Calculated properties

## vacancy-ordered double perovskite Cs₂PdI₆
r²SCAN+rVV10 results
density: 5.23 g cm⁻³
energy relative to competing phases: -27 meV per atom
cohesive energy of the solid: 2.58 eV/atom

## SrNb₂O₆ [P2₁/c]
HSE06 results
calculated bandgap: 4.53 eV
expt.: band gap = 4.18 eV (powder, UV-vis diffuse reflectance absorption edge)

## TiPtTe₄ [P2/m]
rev-vdW-DF2 results
E_form: -0.45 eV/atom

## NaCaN [P4/nmm]
r²SCAN, of the electrons alone, at long wavelengths results
optical index n: 2.420
Δn: 0.100

## Ti₆GeSb [Pm3̄]
r2SCAN results
average volume per atom: 17.1 Å³/atom

## Li₁₀Ca₂O₇ [P3̄m1]
r2SCAN results
density: 2.47 g cm⁻³
energy relative to competing phases: 11 meV per atom
cohesive energy of the solid: 4.33 eV/atom

## CsZrAu4 [P6/mmm]
r2SCAN results
E_form: -0.32 eV/atom

## rhombohedral perovskite RbGeI₃
r²SCAN+rVV10 results
E_form: -0.86 eV/atom